Formula & Space group & System & Method & Remark & Result & experimental value \\
\hline
Mg4Sc3S8 & C2/m & - & DFT-r2SCAN & - & average Bader volume of Mg 5.6 Å3; average Bader volume of Sc 10.4 Å3; average Bader volume of S 28.4 Å3 & - \\
rhombohedral zinc cobalt fluoride (ZnCoF$_6$) & No. 148 & for T = 600 K & r²SCAN+U & - & phonon frequency at which cumulative κ$_{lat}$ reaches 50% of the total 61 1/cm; phonon frequency at which cumulative κ$_{lat}$ reaches 90% of the total 150 1/cm & - \\
monoclinic BaSiO$_3$ (barium metasilicate) & No. 15 & - & DFT-HSE06 & - & high-frequency dielectric constant 2.62; index of refraction (n) 1.62; n$_{max}$ − n$_{min}$ 0.033; reflectance in the transparent region below the gap 0.056; electronic polarisability 7.16 Å³ per formula unit & BaSiO3 (P212121): refractive index 1.67 \\
cubic gallium(III) arsenide & - & zinc incorporated on the gallium sublattice paired with zinc incorporated on the gallium sublattice (Zn$_{\mathrm{Ga}}$–Zn$_{\mathrm{Ga}}$) & DFT-HSE06 & - & (-2/-1) CTL above the VBM 0.24 eV; (-2/-1) CTL below the CBM 1.11 eV & - \\
monoclinic platinum zinc silicide (Pt$_2$ZnSi) & No. 11 & - & MACE-MPA-0 (machine-learned potential) & - & lowest optical phonon frequency at Γ (imaginary shown as negative) 52.92 1/cm & - \\
hexagonal yttrium gold germanide (YAuGe) & No. 186 & - & DFT-PBEsol & - & cell volume per atom 20.3 Å³/atom & volume 20.52 Å³/atom (diffraction) \\
Ag2BiBr2F3 & P-1 & (011) surface & DFT-r2SCAN & - & surface energy σ 0.19 J m-2 & - \\
Hf3Pd2Cu & P4/mmm & - & DFT-r2SCAN & - & interband imaginary permittivity ε″ at 0.5 eV 120; interband imaginary permittivity ε″ at 0.75 eV 76; interband imaginary permittivity ε″ at 1 eV 36; interband imaginary permittivity ε″ at 1.25 eV 20; interband imaginary permittivity ε″ at 1.5 eV 17; interband imaginary permittivity ε″ at 2 eV 10 & - \\
monoclinic Na$_3$Pr(BO$_3$)$_2$ & No. 14 & - & DFT-HSE06 & 4f levels left out & computed minimum direct band gap 5.60 eV & - \\
tetragonal Pt$_2$CuIn intermetallic & No. 139 & - & DFT-r2SCAN & metallic, and in good metals electrons carry most of the heat & electronic thermal conductivity from the Wiedemann–Franz law at 300 K 200 W m⁻¹ K⁻¹; Pugh's ductility index (B/G) 3.17; longitudinal speed of sound 4.20 km/s; S-wave velocity V$_S$ 1.98 km/s; average sound velocity 2.23 km/s; T$_{Debye}$ 267 K; lower limit of lattice thermal conductivity 0.73 W m⁻¹ K⁻¹ & - \\
monoclinic tungsten oxide (W$_{10}$O$_{29}$) & No. 10 & - & r²SCAN+U & - & computed E$_{gap}$ 0.00 eV & - \\
monoclinic lanthanum arsenide (La$_3$As$_4$) & No. 11 & - & r²SCAN+rVV10 & - & net spin moment 0.00 μ_B/atom & - \\
tetragonal Fe$_3$Co$_4$ intermetallic & No. 139 & - & DFT-PBEsol & - & λ$_{ep}$ (minority spin) 0.44; minority-spin transport electron-phonon coupling constant 0.50 & - \\
Cs2PbMnBr6 & P-3m1 & - & r²SCAN+U+rVV10 & - & centre of gravity of the occupied Mn 3d states with respect to the top of the valence band -3.20 eV; 4p-projected electron count per Br site in the occupied bands 5.6; centre of gravity of the occupied Br 4p states with respect to the top of the valence band -1.69 eV & - \\
orthorhombic barium cobalt titanium oxide (Ba$_4$CoTi$_2$O$_{10}$) & No. 64 & - & r²SCAN+U & - & E_above_hull 0.0 meV per atom; D$_{calc}$ 5.79 g/cm^3 & - \\
tetragonal niobium cobalt palladium silicide (NbCoPdSi$_2$) & No. 119 & - & TM & - & formation enthalpy -0.55 eV/atom & - \\
monoclinic strontium uranium neptunium oxide (Sr$_2$UNpO$_6$) & No. 14 & - & r²SCAN+U & - & E_above_hull 10 meV per atom; D$_{calc}$ 7.75 g/cm^3 & - \\
CaCd2F6 & P42/mnm & - & r²SCAN shifted to the HSE06 gap & - & direct absorption edge (α = 1 μm⁻¹) 6.80 eV; computed absorption threshold measured from the band-gap energy 0.83 eV; direct absorption edge (α = 10 μm⁻¹) 7.34 eV; direct-transition absorption coefficient α(589 nm) 0.00 per μm; theoretical maximum power conversion efficiency of a 0.5 μm thick solar cell from direct absorption 0.0 % & - \\
gamma-CuTi-type TiAg & - & for T = 600 K & DFT-r2SCAN & - & v$_{median}$ of heat carriers along the axis of largest κ 1.9 km/s; median τ of heat-carrying phonons along the κ$_{max}$ direction 1.6 ps & - \\
orthorhombic PbO (lead monoxide) & No. 44 & - & r²SCAN+rVV10 & - & E_above_hull 109 meV per atom; E$_{coh}$ 4.14 eV/atom; D$_{calc}$ 9.68 g/cm^3; formation energy per atom including spin-orbit coupling -1.045 eV/atom & PbO (phase not stated): cohesive energy 662 kJ/mol (heats of formation); PbO (red, tetragonal (litharge), P4/nmm): density 9.35 g/cm³ (303 K, X-ray); PbO (β (yellow)): formation enthalpy -51.94 kcal/mol (298 K) \\
monoclinic bismuth magnesium vanadium oxide (BiMgVO$_5$) & No. 14 & (10$\bar{1}$) face, top layer a half layer of O, then a half layer of O, O, BiMg, O, V, 2 O, V, O, BiMg, O, 2 O, 2 O and O, from the bulk band edges & DFT-r2SCAN & - & VBM depth below vacuum 7.13 eV & - \\
orthorhombic La$_2$IrAg intermetallic & No. 62 & - & DFT-r2SCAN & - & plasma frequency ω$_p$ 2.32 eV; v$_F$,rms 2.73 ×10⁵ m/s; electrical resistivity times electron MFP 27.1 ×10⁻¹⁶ Ω m²; smallest intraband plasma frequency 2.07 eV; ω$_p$,max 2.50 eV; ρ × λ (best axis) 24.0 ×10⁻¹⁶ Ω m² & - \\
wurtzite cadmium(II) sulfide & - & under biaxial strain of +4.5% in the (0001) plane & PBEsol+D3 & - & cell volume per atom 25.1 Å³/atom & unstrained CdS (P63mc): volume 25.12 Å³/atom (diffraction) \\
monoclinic La$_2$Rh$_2$Zn$_3$ intermetallic & No. 12 & - & DFT-r2SCAN & - & reflectance at 450 nm 50 %; reflectance at 550 nm 52 %; reflectance at 633 nm 52 %; reflectance at 650 nm 52 % & - \\
GaSi3C3N & Pm & holes & HSE06 with spin–orbit coupling & - & thermopower at 300 K for a doping level of 1e+18 cm⁻³ 488 μV K⁻¹; thermopower at 300 K for a doping level of 1e+19 cm⁻³ 294 μV K⁻¹; thermopower at 300 K for a doping level of 1e+20 cm⁻³ 129 μV K⁻¹; thermopower at 300 K for a doping level of 1e+21 cm⁻³ 53 μV K⁻¹ & - \\
triclinic yttrium copper oxide (Y$_3$CuO$_6$) & No. 2 & - & r²SCAN with spin–orbit coupling & The undoped crystal's own electrons and holes change the coefficient by 10 μV/K or more up to 10¹⁸ per cm³ at 900 K, and the second set's often at heavier doping and lower temperature too. Those values hang on the gap, and on giving electrons and holes the same relaxation time. r2SCAN usually makes a gap too narrow. HSE06 gives these bands a gap of 2.26 eV & relaxation-time-normalized electrical conductivity of the undoped crystal at 600 K 0.00028 ×10¹⁸ per Ω m s; relaxation-time-normalized electrical conductivity of the undoped crystal at 900 K 0.016 ×10¹⁸ per Ω m s & - \\
triclinic zinc tantalum oxide (ZnTaO$_3$) & No. 2 & (102) face, top layer O, then O and Zn, from the bulk band edges & DFT-r2SCAN & - & surface EA 3.73 eV & - \\
monoclinic Cu$_2$CdSiSSe$_3$ & No. 8 & uniaxial [100] strain of -0.8% & PET-MAD-S 1.6+D3(BJ) (machine-learned potential) & - & lowest optical phonon frequency at Γ (imaginary shown as negative) 41.52 1/cm & - \\
LiFeF4 & Cmmm & +1.6% uniaxial strain along [100], other dimensions held & LDA+U & - & net spin moment 0.00 μ_B/atom & - \\
triclinic yttrium bismuth indium oxide (Y$_{17}$Bi$_6$InO$_{36}$) & No. 1 & - & HSEsol & - & cell volume per atom 15.0 Å³/atom & - \\
tetragonal La$_4$GeSb$_2$ & No. 122 & - & r²SCAN+rVV10 & - & La-5d N(E$_F$) per eV per La atom 1.30; La-4f N(E$_F$) per eV per La atom 0.11; Ge-4s N(E$_F$) per eV per Ge atom 0.010; Ge-4p N(E$_F$) per eV per Ge atom 0.18; Sb-5s N(E$_F$) per eV per Sb atom 0.009; Sb-5p N(E$_F$) per eV per Sb atom 0.13 & - \\
monoclinic C$_6$H$_4$BrNO$_2$Pb & No. 15 & - & r²SCAN+rVV10 shifted to the HSE06 gap & - & direct absorption edge (α = 1 μm⁻¹) 3.82 eV; computed absorption threshold measured from the band-gap energy 0.08 eV; direct absorption edge (α = 10 μm⁻¹) 4.59 eV; direct-transition absorption coefficient α(589 nm) 0.00 per μm; theoretical maximum power conversion efficiency of a 0.5 μm thick solar cell from direct absorption 0.2 % & - \\